CaPbTi2O6 (calcium lead titanium oxide) (No. 31) by r2SCAN+rVV10 -> atomic volume 11.7 A^3/atom
B2 LiAg by MS2 -> atomic volume 15.3 A^3/atom [measured: volume 15.90 Å³/atom (diffraction)]
clausthalite (PbSe) by TPSS -> atomic volume 29.5 A^3/atom [measured: volume 28.71 Å³/atom (diffraction)]
hcp Cd (No. 194), 2 GPa by r2SCAN -> atomic volume 20.9 A^3/atom [measured: Cd (P63/mmc) at ambient pressure: volume 21.59 Å³/atom (diffraction)]